compound	symmetry	system	observed	functional	result
cristobalite-type BPO4	I-4	at 8 GPa	BPO4 (I-4) at ambient pressure: linear thermal expansion coefficient 9.4 10⁻⁶/K (powder, 298 to 1173 K, high-temperature X-ray diffraction)	DFT (r2SCAN)	lowest optical phonon frequency at Γ (imaginary shown as negative) 281.6 1/cm; average linear CTE at 300 K 5.282 ppm/K; Grüneisen coefficient at a temperature of 300 K 0.617; isobaric heat capacity at 300 K 74.82 J/(mol K); entropy at 298.15 K 56.010 J/(mol K)
tetragonal holmium nickel phosphide HoNi4P2	P4_2/mnm	-	-	DFT (r2SCAN)	molar heat capacity at constant volume at 50 K 31.5 J/(mol K); molar heat capacity at constant volume at 100 K 88.9 J/(mol K); molar heat capacity at constant volume at 200 K 141.4 J/(mol K); molar heat capacity at constant volume at 298 K 158.2 J/(mol K); molar heat capacity at constant volume at 600 K 170.1 J/(mol K); molar heat capacity at constant volume at 1000 K 172.9 J/(mol K)
Mo3Al2GeSi3	C2	-	-	DFT (r2SCAN)	E above hull 22 meV atom⁻¹; cohesive energy 5.03 eV/atom; D(EF) 0.52 per eV per atom; Sommerfeld parameter γ from the bare DOS at EF 11.07 mJ/(mol K²); crystal density 6.50 g/cm3
monoclinic intermetallic TaNb4Al	C2/m	-	-	DFT (r2SCAN)	E above hull 98 meV atom⁻¹; cohesive energy 6.29 eV/atom; D(EF) 0.74 per eV per atom; Sommerfeld parameter γ from the bare DOS at EF 10.38 mJ/(mol K²); crystal density 9.02 g/cm3; formation energy with SOC -0.079 eV/atom
tetragonal intermetallic La2MnNi9	P4/mmm	-	-	DFT (r2SCAN)	E above hull 251 meV atom⁻¹; cohesive energy 4.42 eV/atom; D(EF) 0.62 per eV per atom; Sommerfeld parameter γ from the bare DOS at EF 17.6 mJ/(mol K²); crystal density 8.61 g/cm3
tetragonal lanthanum titanium rhodium phosphide La2TiRh3P4	P-4m2	-	-	DFT (r2SCAN)	E above hull 88 meV atom⁻¹; cohesive energy 5.51 eV/atom; D(EF) 0.20 per eV per atom; Sommerfeld parameter γ from the bare DOS at EF 4.7 mJ/(mol K²); crystal density 7.19 g/cm3
orthorhombic titanium tungsten boride TiWB2	Amm2	-	-	PBEsol+DMFT	Sommerfeld coefficient γ 1.856 mJ/(mol K²)
KCuHfS3	Cmcm	-	-	DFT (r2SCAN)	50 K vibrational entropy 22.8 J/(mol K); 100 K vibrational entropy 67.8 J/(mol K); 200 K vibrational entropy 143.4 J/(mol K); 298 K vibrational entropy 196.8 J/(mol K); 600 K vibrational entropy 297.0 J/(mol K); 1000 K vibrational entropy 372.0 J/(mol K)
tetragonal tantalum titanium silicide TaTiSi	I4/mmm	-	-	PBEsol+DMFT	Sommerfeld coefficient γ 4.917 mJ/(mol K²)
tetragonal intermetallic MgPt2Ag	P4/mmm	-	-	DFT (r2SCAN)	E above hull 54 meV atom⁻¹; cohesive energy 4.47 eV/atom; D(EF) 0.38 per eV per atom; Sommerfeld parameter γ from the bare DOS at EF 3.60 mJ/(mol K²); crystal density 13.75 g/cm3; formation energy with SOC -0.456 eV/atom
tetragonal intermetallic ScTiAg4	P4/mmm	(101) facet, 12.8 Å film	-	PBEsol+DMFT	Sommerfeld coefficient γ 35.034 mJ/(mol K²)
orthorhombic PON	I2_12_12_1	-	-	DFT (r2SCAN)	50 K vibrational entropy 1.5 J/(mol K); 100 K vibrational entropy 6.3 J/(mol K); 200 K vibrational entropy 19.8 J/(mol K); 298 K vibrational entropy 33.6 J/(mol K); 600 K vibrational entropy 69.6 J/(mol K); 1000 K vibrational entropy 102.9 J/(mol K)